According to N12, elpasolite Cs2NaLuBr6 has an average volume per atom of 35.8 Å³/atom.
At the r²SCAN+rVV10 level, CsYTeSe (space group R3m) shows a convex hull distance ΔE_hull of 34 meV/atom, an atomization energy per atom of 4.41 eV atom⁻¹, a mass density of 5.03 g cm⁻³ and a formation enthalpy with spin-orbit coupling of -1.821 eV atom⁻¹.
According to r²SCAN, harmonic, ZrV2O7 (space group Pa-3) has a r2SCAN wavenumber of the lowest Γ-point optical phonon (negative when imaginary) of 50 cm^-1, a frequency of the top phonon branch at Γ at the r2SCAN level, ignoring LO-TO splitting of 1046 cm^-1, a lowest r2SCAN phonon frequency at zone-boundary points q = G/2 (negative if imaginary) of 9 cm^-1, a r2SCAN most negative phonon frequency (0 if no imaginary modes) of 0 cm^-1, a highest phonon frequency calculated with r2SCAN of 1047 cm^-1 and a r²SCAN mean phonon frequency of 388 cm^-1. Experimentally, it has a highest zone-centre phonon of 1023 cm⁻¹ (powder, 295 K, Raman).
At the r²SCAN shifted to the HSE06 gap level, BaZnMo2O8 (space group P-3m1) shows a photon energy hν at the 1 per micron onset of direct absorption of 5.77 eV, a calculated offset of the absorption onset above the band gap of 0.04 eV, a photon energy hν at the 10 per micron onset of direct absorption of 5.92 eV, a direct absorption coefficient at 589 nm of 0.00 per μm and a limiting efficiency of a 0.5-micrometre-thick solar cell based on the direct absorption spectrum of 0.0 %.
At the r²SCAN+rVV10 level, iron(110) (Im-3m) on a strontium zirconate (110) (Pm-3m) substrate (remark: this method failed a lab check: work of separation) shows a work of separation W_sep of 1.80 J m-2.
According to r²SCAN+U, Li2CoSi2O6 (space group Fdd2) has a V_zz(Li) of -0.154 ×10²¹ V/m², an EFG asymmetry parameter η at the Li site of 0.24, a Li NQCC (absolute value) of 0.148 MHz, a highest Li NQR frequency of 0.075 MHz, a V_zz(Co) of -1.51 ×10²¹ V/m² and an EFG asymmetry parameter η at the Co site of 0.01.
According to r²SCAN+rVV10, Ag2ZnAlSe4 (space group I-4) (remark: metallic, and in good metals electrons carry most of the heat) has a Pugh's ductility index (B/G) of 4.83, a longitudinal sound velocity of 3.82 km/s, a sound velocity v_T (shear mode) of 1.54 km/s, a mean sound velocity v_m of 1.74 km/s, a Debye temperature (Θ_D) of 180 K and a minimum lattice thermal conductivity κ_min of 0.46 W/(m K).
According to r2SCAN, CaCuGe2 (space group Cmcm) has a C_abs/V of a small sphere in water (400–700 nm) of 18 μm²/μm³ and a C_abs/V of a small sphere in water (700–1350 nm) of 6.5 μm²/μm³.